* HgSe₂TeZn₂ (P3m1): mBJ calculated smallest direct gap 1.121 eV
* zinc oxide (ZnO), at a pressure of 8 GPa: GW (G0W0@PBE) calculated smallest direct gap 2.199 eV; vs experiment: ZnO (wurtzite, P63mc) at ambient pressure: band gap 3.2 eV
* brucite MgH2O2 (P-3m1), +3% biaxial strain in the (0001) plane, other dimensions held: GW (G0W0@LDA) calculated smallest direct gap 7.243 eV
* tellurium dioxide (TeO₂) (P2₁2₁2₁), (0 1 0) face, film thickness 4.9 Å: DFT-PBEsol calculated smallest direct gap 3.003 eV; vs experiment: bulk TeO2 (alpha-TeO2 (paratellurite), P41212): smallest direct gap 3.79 eV (powder, diffuse reflectance spectroscopy)